Simulation summary

Compound; Symmetry; System; measured; Functional; Result
Ra3Ir(CN)3; P6_3/m; -; -; r2SCAN meta-GGA; "number of 5d electrons per iridium atom in filled states 7.8; mean energy of the filled iridium 5d states measured from the valence band edge -3.61 eV; number of 2p electrons per carbon atom in filled states 2.7; mean energy of the filled carbon 2p states measured from the valence band edge -5.89 eV; number of 2p electrons per nitrogen atom in filled states 3.9; mean energy of the filled nitrogen 2p states measured from the valence band edge -5.21 eV"
CsLaS2; R3m; -; -; r²SCANh; theoretical direct band gap 3.781 eV
cubic BaF2; -; -; shear modulus = 25.1 GPa (fluorite), Young's modulus = 65 GPa (cubic, polycrystal, 293 K), Poisson's ratio = 0.31 (cubic, 293 K, polycrystal average from single-crystal data), C11 = 92.1 GPa (at 298 K, by ultrasonic pulse superposition, on a single crystal), C12 = 41.57 GPa (single crystal, 298 K); optB86b-vdW; "G_iso 24.4 GPa; isotropic Young's modulus 64.4 GPa; isotropic Poisson's ratio 0.319; elastic stiffness coefficient c11 91.8 GPa; elastic stiffness coefficient c12 43.2 GPa; elastic stiffness coefficient c13 43.2 GPa"
KBaSeBr; P4/mmm; -; -; HSE06+BSE; "binding energy E_bind of the lowest momentum-direct exciton 0.617 eV; lowest bright exciton energy 2.633 eV; n_BSE(589 nm) 2.261"
CaZn3Si2; C2/m; -; -; r2SCAN meta-GGA; "Bader volume averaged over Ca sites 14.0 Å³; Bader volume averaged over Zn sites 15.9 Å³; Bader volume averaged over Si sites 22.5 Å³"
La6Ge2PSe3; C2/m; -; -; r²SCAN+rVV10; "C11 151 GPa; C12 24.2 GPa; C13 27.9 GPa; C22 122 GPa; C23 62.1 GPa; C33 114 GPa"
Sr6GaN5; P6_3/mcm; conduction electrons; -; HSE06 with spin–orbit coupling; "Seebeck coefficient α for a doping density of 1e+18/cm³ at 300 K -356 μV K⁻¹; Seebeck coefficient α for a doping density of 1e+19/cm³ at 300 K -170 μV K⁻¹; Seebeck coefficient α for a doping density of 1e+20/cm³ at 300 K -52 μV K⁻¹"
calcite-type FeBO3; -; -; a = 4.626, c = 14.493 Å (rhombohedral calcite structure, single crystal); rev-vdW-DF2; "a-axis lattice constant 4.641 Å; c-axis length 14.430 Å"